Experimental results

Task: give the experimental result for Ba6Eu(ClF6)2 (P-6, 21 atoms per cell, diffraction).
Answer: volume of the conventional unit cell 404.6 Å³, or 19.27 Å³ per atom

Task: give the experimental result for YH2 (cubic, Fm-3m, 12 atoms per cell).
Answer: volume of the conventional unit cell 140.2 Å³, or 11.68 Å³ per atom

Q: What volume of the conventional unit cell has been measured for YInAu2 (Fm-3m, 16 atoms per cell, diffraction)?
A: 327.5 Å³, or 20.47 Å³ per atom.

Q: What volume of the conventional unit cell has been measured for LaFe4Sb12 (filled skutterudite, Im-3, Z = 2)?
A: 763.4 Å³, or 22.45 Å³ per atom.